Calculated properties

Task: estimate the r2SCAN+rVV10 result for MgHg₂CdTe₄ [I4̄2m].
Answer: maximum phonon wavenumber 260 cm-1, ωLO,max at Γ 260 cm-1, centroid of the phonon DOS 107 cm-1, Debye temperature from the first moment of the phonon density of states 206 K, widest phononic band gap 91 cm-1 and zero-point vibrational energy (ZPVE) 19.9 meV per atom

Task: estimate the r2SCAN+rVV10 result for 2H-WSe2 [P63/mmc].
Answer: maximum phonon wavenumber 310 cm-1, centroid of the phonon DOS 190 cm-1, Debye temperature from the first moment of the phonon density of states 364 K, widest phononic band gap 35 cm-1, zero-point vibrational energy (ZPVE) 35.3 meV per atom and specific heat cv at 298 K 0.203 kJ/(kg K)
Experimentally, it has a Debye temperature of 235 K (polycrystal, calorimetric, relaxation calorimetry).

Task: estimate the r²SCAN result for CaHfV₂O₈ [I4̄m2].
Answer: maximum phonon wavenumber 986 cm-1, ωLO,max at Γ 982 cm-1, centroid of the phonon DOS 397 cm-1, Debye temperature from the first moment of the phonon density of states 762 K, widest phononic band gap 231 cm-1 and zero-point vibrational energy (ZPVE) 73.9 meV per atom

Task: estimate the r²SCAN result for Ag₃SnP₇ [P2₁/m].
Answer: maximum phonon wavenumber 473 cm-1, centroid of the phonon DOS 233 cm-1, Debye temperature from the first moment of the phonon density of states 446 K, widest phononic band gap 40 cm-1, zero-point vibrational energy (ZPVE) 43.3 meV per atom and specific heat cv at 298 K 0.365 kJ/(kg K)

Task: estimate the r²SCAN result for LiYF₄ (lithium yttrium fluoride) [I4₁/a].
Answer: maximum phonon wavenumber 587 cm-1, ωLO,max at Γ 587 cm-1, centroid of the phonon DOS 292 cm-1, Debye temperature from the first moment of the phonon density of states 560 K, widest phononic band gap 10 cm-1 and zero-point vibrational energy (ZPVE) 54.3 meV per atom

Q: What does r²SCAN give for BaSm2O4 [Pnma]?
A: The maximum phonon wavenumber is 574 cm-1, the ωLO,max at Γ is 574 cm-1, the centroid of the phonon DOS is 253 cm-1, the Debye temperature from the first moment of the phonon density of states is 484 K, the widest phononic band gap is 32 cm-1 and the zero-point vibrational energy (ZPVE) is 47.0 meV per atom.

Task: estimate the r²SCAN result for YAg(CO₃)₂ [C2/c].
Answer: maximum phonon wavenumber 1634 cm-1, ωLO,max at Γ 1629 cm-1, centroid of the phonon DOS 528 cm-1, Debye temperature from the first moment of the phonon density of states 1014 K, widest phononic band gap 293 cm-1 and zero-point vibrational energy (ZPVE) 98.3 meV per atom

Task: estimate the r²SCAN result for MnGa₄ [Im3̄m].
Answer: maximum phonon wavenumber 349 cm-1, centroid of the phonon DOS 172 cm-1, Debye temperature from the first moment of the phonon density of states 330 K, widest phononic band gap 15 cm-1, zero-point vibrational energy (ZPVE) 32.0 meV per atom and specific heat cv at 298 K 0.348 kJ/(kg K)
Experimentally, it has a Debye temperature of 389 K (cubic PtHg4 type, calorimetric, relaxation calorimetry).